First-principles data

formula; symmetry; case; method; remark; result; experiment
Nb5Si4; P6_3/mcm, no. 193; neutral missing silicon atom (v_{Si}) (8-fold site), 36 atoms per supercell; r2SCAN+SOC; -; electronic DOS in a window of about ±0.4 eV centered on the Fermi energy 0.469 states/eV per atom; -
YSc2Zn; P4/mmm, no. 123; magnesium dopant on a zinc site (Mg_{Zn}), 1/8 substitution; HSE06; -; electronic DOS in a window of about ±0.4 eV centered on the Fermi energy 0.884 states/eV per atom; -
BaAg2IrF8; P2/m, no. 10; neutral missing fluorine atom (v_{F}) (2-fold site), 36 atoms per supercell; PBEsol; -; "electronic DOS in a window of about ±0.4 eV centered on the Fermi energy 0.469 states/eV per atom; degree of spin polarisation around E_F -31.33 %; M_tot per cell 1.996 μB; largest on-site spin moment 0.427 μB"; -
Sc3O; P6_3/mcm, no. 193; neutral interstitial scandium (Sc_{i}), 24 atoms per supercell; LDA; -; electronic DOS in a window of about ±0.4 eV centered on the Fermi energy 1.020 states/eV per atom; -
FeMoAl; P-3m1, no. 164; -; LAK; "not the ground state; doubtful"; "electronic DOS in a window of about ±0.4 eV centered on the Fermi energy 0.551 states/eV per atom; degree of spin polarisation around E_F 4.23 %; largest on-site spin moment 2.620 μB"; -
Ti2Al3Ru3; R-3m; -; BEEF-vdW; -; electronic DOS in a window of about ±0.4 eV centered on the Fermi energy 0.839 states/eV per atom; -
BaAg2ZnSi; Imm2, no. 44; -; HSEsol; -; electronic DOS in a window of about ±0.4 eV centered on the Fermi energy 0.279 states/eV per atom; -
Ca2Pd3Si; R-3m, no. 166; -; HISS; -; electronic DOS in a window of about ±0.4 eV centered on the Fermi energy 0.205 states/eV per atom; -
Ti; P6/mmm; As substituting for Ti (11-fold site), 1 in 36; HSE06; -; electronic DOS in a window of about ±0.4 eV centered on the Fermi energy 0.655 states/eV per atom; -
ScGe3; Cmcm, no. 63; -; HISS; -; electronic DOS in a window of about ±0.4 eV centered on the Fermi energy 0.271 states/eV per atom; -
In3Te4; R-3m; Co substituting for In (site 1 of 2), 1 in 12; r2SCAN; -; electronic DOS in a window of about ±0.4 eV centered on the Fermi energy 0.293 states/eV per atom; -
PtPd3Al3Ge; R3; Li substituting for Pd, 1 in 12; HISS; -; electronic DOS in a window of about ±0.4 eV centered on the Fermi energy 0.220 states/eV per atom; -
Mg2Sc2Cu; I4/mmm, no. 139; neutral interstitial magnesium (Mg_{i}), 25 atoms per supercell; SCAN+rVV10; doubtful: the average over energy may be far from the value at the Fermi level itself, and can even change the other way; electronic DOS in a window of about ±0.4 eV centered on the Fermi energy 0.739 states/eV per atom; -
Cr23C6; Fm-3m; Be substituting for Cr (12-fold site), 1 in 23; LDA; -; electronic DOS in a window of about ±0.4 eV centered on the Fermi energy 0.856 states/eV per atom; -
Al5N2SbP2; Cm, no. 8; -; r2SCAN+D4; -; electronic DOS in a window of about ±0.4 eV centered on the Fermi energy 0.092 states/eV per atom; -
Y10PN; P2/m; +3% biaxial strain in the (001) plane; PBEsol; -; "electronic DOS in a window of about ±0.4 eV centered on the Fermi energy 1.306 states/eV per atom; strain energy 17.41 meV per atom; direction-averaged in-plane stress σ_ip (positive for tension) 3.137 GPa"; -
SnGe; Cm, no. 8; -; r2SCAN+SOC; -; electronic DOS in a window of about ±0.4 eV centered on the Fermi energy 0.071 states/eV per atom; -
Sc4IrCu2Al; R-3m; -; HISS; -; electronic DOS in a window of about ±0.4 eV centered on the Fermi energy 0.452 states/eV per atom; -
Ag2Al; P-62m, no. 189; -; r2SCAN; -; electronic DOS in a window of about ±0.4 eV centered on the Fermi energy 0.255 states/eV per atom; -
LaPd4Pt2Sb; P-4m2, no. 115; -; r2SCAN; -; "electronic DOS in a window of about ±0.4 eV centered on the Fermi energy 0.350 states/eV per atom; mixing energy relative to LaPd6Sb and LaPt6Sb in the P4/mmm structure -16.88 meV per atom"; -
Sr9Cd4Bi9; Pbam, no. 55; +2% biaxial strain parallel to (010), zero out-of-plane strain; optB88-vdW; -; "electronic DOS in a window of about ±0.4 eV centered on the Fermi energy 0.319 states/eV per atom; strain energy 6.393 meV per atom; direction-averaged in-plane stress σ_ip (positive for tension) 1.331 GPa"; -
LuPd3Au; P-1, no. 2; -; r2SCAN+D3(BJ); -; electronic DOS in a window of about ±0.4 eV centered on the Fermi energy 0.493 states/eV per atom; -
Y2PdAg; Fm-3m, no. 225; -; HSE06; -; electronic DOS in a window of about ±0.4 eV centered on the Fermi energy 0.561 states/eV per atom; -
AgCO3; R-3c, no. 167; -; MS-B86bl; -; electronic DOS in a window of about ±0.4 eV centered on the Fermi energy 0.484 states/eV per atom; -
Ag4PbGeS6; Cm, no. 8; at 8 GPa; r2SCAN; -; electronic DOS in a window of about ±0.4 eV centered on the Fermi energy 0.237 states/eV per atom; -
Sr6PdZn; P-31c, no. 163; nickel dopant on a palladium site (Ni_{Pd}), 1/4 substitution; HSE06; -; electronic DOS in a window of about ±0.4 eV centered on the Fermi energy 0.771 states/eV per atom; -
IrGe4; P3_121, no. 152; under uniaxial strain of +1% in the [11-20] direction; r2SCAN+SOC; -; electronic DOS in a window of about ±0.4 eV centered on the Fermi energy 0.206 states/eV per atom; -
AgInSTe; R3m, no. 160; -; r2SCAN; -; electronic DOS in a window of about ±0.4 eV centered on the Fermi energy 0.301 states/eV per atom; -
hcp aluminium; -; -; r2SCAN; -; "electronic DOS in a window of about ±0.4 eV centered on the Fermi energy 0.389 states/eV per atom; G_Hill 30.17 GPa; E_Hill 81.31 GPa; elastic stiffness c11 143.1 GPa; elastic stiffness c12 67.18 GPa; elastic stiffness c13 59.62 GPa"; Al (Fm-3m): shear modulus = 26.1 GPa, Young's modulus = 69 GPa (293 K)
MoSi2-type Ti2Zn; -; -; PBEsol; -; "electronic DOS in a window of about ±0.4 eV centered on the Fermi energy 0.936 states/eV per atom; largest normal-mode wavenumber at the simulation cell's Brillouin-zone center 280.2 cm-1"; -
CuAgC8As6; Cm; -; r2SCAN+rVV10; -; electronic DOS in a window of about ±0.4 eV centered on the Fermi energy 0.229 states/eV per atom; -
Nb3Ru4Ga; R-3m, no. 166; palladium dopant on a ruthenium site (Pd_{Ru}) (next to 3 Ga, 5 Nb and 6 Ru), 3.57% Pd doping; PBEsol; -; electronic DOS in a window of about ±0.4 eV centered on the Fermi energy 0.617 states/eV per atom; -